Experiment gives C5H3Br2Cl2HgN (P21/c) a volume of 17.93 Å³/atom (293 K, diffraction). When C5H3Br2Cl2HgN in P21/c is calculated with r²SCAN+rVV10, the atomic volume is 17.0 A^3/atom.
We ran GGA-PBEsol on PuFe2 in P63/mmc (remark: doubtful: the cells may be in different spin or electronic states, so their differences needn't come from the stated change) and found that its atomic volume is 12.7 A^3/atom.
We ran r²SCAN on Zn2Ga2Sn2Bi5Sb in C2 and found that its atomic volume is 33.4 A^3/atom.
We ran r²SCAN+rVV10 on W2Mo2SSe7 in P3m1 and found that its atomic volume is 20.3 A^3/atom.
We ran r²SCAN on In6AlSb7 in R3 and found that its atomic volume is 34.3 A^3/atom.
When SrCu(SeO4)2 in P-1 is calculated with r²SCAN+U, the atomic volume is 12.9 A^3/atom.
We ran PET-MAD-S 1.6 (machine-learned potential) on SrInF5 in P-1 and found that its atomic volume is 15.7 A^3/atom.
In experiments on RbLiS (P4/nmm), the volume is 23.67 Å³/atom (diffraction). We ran GGA-PBEsol on RbLiS in P4/nmm and found that its atomic volume is 23.0 A^3/atom.
When Mg2TaMoO6 in P21/m is calculated with r²SCAN+U, the atomic volume is 10.9 A^3/atom.
We ran r²SCAN on Sr2FePbO6 in I4/m (remark: not the ground state) and found that its atomic volume is 13.1 A^3/atom.
We ran r²SCAN on Cs2CeO3 in Cmc21 and found that its atomic volume is 24.1 A^3/atom.
In experiments on C6H4N4O2Zn (P212121), the volume is 11.70 Å³/atom (293 K, diffraction). When C6H4N4O2Zn in P212121 is calculated with r²SCAN+rVV10, the atomic volume is 10.9 A^3/atom.
We ran HSE on Ta2Ru2RhCo3 in C2/m and found that its atomic volume is 13.1 A^3/atom.
When černýite (CCdTS) is calculated with vdW-DF3-opt2, the atomic volume is 21.2 A^3/atom.
When CsMnCr2O8 in P-1 is calculated with r²SCAN+U, the atomic volume is 16.5 A^3/atom.
We ran GGA-PBEsol on Li2PbBr4 in C2/m and found that its atomic volume is 29.2 A^3/atom.
We ran TM on HfTaGa in P4/nmm and found that its atomic volume is 18.3 A^3/atom.
We ran r²SCAN on Na4BiPu3S8 in R-3m and found that its atomic volume is 23.9 A^3/atom.
When ScAlN2 in C2/m is calculated with r²SCAN, the atomic volume is 11.6 A^3/atom.
We ran r²SCAN on Al3O3N in R-3m and found that its atomic volume is 9.1 A^3/atom.
When C23H14O in P-1 is calculated with r²SCAN+rVV10, the atomic volume is 9.3 A^3/atom.
We ran r²SCAN+rVV10 on BaAlGeF in P4/nmm and found that its atomic volume is 21.8 A^3/atom.
We ran r²SCAN+D3(BJ)-ATM on Y2CF2 in P-3m1 and found that its atomic volume is 14.6 A^3/atom.
We ran GGA-PBEsol on Lu2Sc3AgSe8 in R3m and found that its atomic volume is 25.5 A^3/atom.